crystal, symmetry, case, functional, remark, result, experiment
RbSnAlF6, "P1, no. 1", -, DFT-PBEsol, -, Voigt–Reuss–Hill shear modulus 12.53 GPa; E_VRH 31.27 GPa; ν_VRH 0.248; longitudinal wave velocity of the polycrystalline aggregate 3.058 km/s; aggregate shear-wave velocity VS 1.771 km/s, -
LiU3O8, "Amm2, no. 38", -, r²SCAN+U, -, "uranium 6d occupation number per atom 1.5; uranium 6d band centre (filled states only, valence band top at zero) -4.06 eV; uranium 5f occupation number per atom 2.5; uranium 5f band centre (filled states only, valence band top at zero) -1.68 eV; oxygen 2p occupation number per atom 4.6; oxygen 2p band centre (filled states only, valence band top at zero) -3.00 eV", -
W4O3TeF16, "P1, no. 1", -, DFT (r2SCAN), -, volume per atom 18.0 Å³/atom, -
orthorhombic ZnSb, Pbca, -, r²SCAN+rVV10, -, enthalpy of formation -0.06 eV/atom, formation enthalpy = -3.5 kcal/mol (298 K)
YMnCrSi2, "I-4m2, no. 119", "neutral interstitial carbon, 25-atom cell, from the pure elements", DFT (r2SCAN), -, E_f 1.30 eV, -
HfSnO4, "Pm, no. 6", -, HSEsol, "doubtful: the cells may differ in a second way, such as a distortion that only some of them made, so their differences needn't come from the stated change", calculated band gap 3.75 eV, -
ScCoNiIn, "F-43m, no. 216", -, DFT (r2SCAN), -, second-order elastic constant C11 192 GPa; second-order elastic constant C12 87.6 GPa; second-order elastic constant C44 91.5 GPa, -
Rh2TeO6, "P4_2/mnm, no. 136", conduction electrons, r²SCAN with spin–orbit coupling, "The undoped crystal's own electrons and holes change the coefficient by 10 μV/K or more up to 10²⁰ per cm³ at 300 K, up to 10²⁰ at 600 K and up to 10²¹ at 900 K, and the second set's often at heavier doping and lower temperature too. Those values hang on the gap, and on giving electrons and holes the same relaxation time. r2SCAN usually makes a gap too narrow. HSE06 gives these bands a gap of 1.50 eV", largest ratio of power factor to scattering time at room temperature 18 ×10¹⁰ W/(m K² s); largest ratio of power factor to scattering time at 600 K 39 ×10¹⁰ W/(m K² s); largest ratio of power factor to scattering time at 900 K 53 ×10¹⁰ W/(m K² s), -
Sc3Rh2PdSn3, "P-62m, no. 189", -, DFT (r2SCAN), -, avg. Im ε_inter for λ from 800 to 2500 nm 17, -
Ti4GeSb7, Pm, -, DFT (r2SCAN), -, DOS(EF) (with SOC) 0.36 per eV per atom, -
Ba2CuAu6In, "C2/m, no. 12", -, DFT (r2SCAN), -, R(450 nm) 49 %; R(550 nm) 59 %; R(633 nm) 61 %; R(650 nm) 61 %, -
rutile SnO2, "P4_2/mnm, no. 136", calcium-on-tin substitution, hybrid DFT (HSE06), the host may rearrange around Ca_Sn(+2), total magnetic moment in charge state +2 2 μ_B, -
HfTi3Bi2As2, P3m1, -, DFT (r2SCAN), -, EFG Vzz (Hf) -3.16 ×10²¹ V/m²; Hf quadrupolar asymmetry parameter ηQ 0.00; unsigned quadrupole coupling constant (QCC) of Hf 258 MHz; highest Hf NQR frequency 55.3 MHz, -
CsRb2RuF6, Pmmn, -, DFT (r2SCAN), -, enthalpy of formation -2.59 eV/atom, -
Sc3InS6, R3, -, r²SCAN+rVV10, -, crystallographic density Dx 3.45 g/cm3; signed distance to the hull of all other phases (positive above) 41 meV atom⁻¹; energy of cohesion 5.19 eV/atom, -
ScYO3, R-3, -, DFT (r2SCAN), without LO-TO splitting, highest phonon wavenumber at q = 0 (without LO–TO splitting) 620 cm⁻¹, -
Mn3Sn, "P6_3/mmc, no. 194", -, RPBE, -, "sound velocity, longitudinal 4.37 km/s; transverse sound speed cT 2.63 km/s; θ_Debye 346 K", -
D019 Zr3Al, -, -, r²SCAN+rVV10, -, volume per atom 20.9 Å³/atom, Zr3Al (Pm-3m): volume = 21.18 Å³/atom (diffraction)
Na5Nd4Si4O16F, "I-4, no. 82", vacant fluorine site, r²SCAN with HSE06 band edges, further charges may be stable, "zero-phonon transition energy for hole capture by the q = 0 defect 4.94 eV; avg. phonon energy (h⁺ capture at q = 0) 50 meV; Eem (radiative h⁺ capture, initial charge 0) 3.54 eV", -
KCe2Br8, "P-1, no. 2", -, r²SCAN+U, -, Js 0.034 T; Fermi-level spin polarization 100 %, -
KInTe2 (100), "I4/mcm, no. 140", "top layer Te, then KIn", r²SCAN+rVV10, -, displacement of surface tellurium atoms away from the middle of the slab 0.05 Å, -
C10H12As2, "P-1, no. 2", -, rVV10, -, lowest Γ-point phonon frequency excluding acoustic modes (imaginary reported as negative) 33.36 cm⁻¹, -
Ba6PdPtAg2, "P2_1/c, no. 14", -, DFT (r2SCAN), -, average Bader charge of Ba 1.05 e; average Bader charge of Pd -1.61 e; average Bader charge of Pt -1.78 e; average Bader charge of Ag -1.45 e, -
rock-salt CsH, Fm-3m, -, AM05, -, enthalpy of formation -0.14 eV/atom, formation enthalpy = -56.5 kJ/mol (298 K)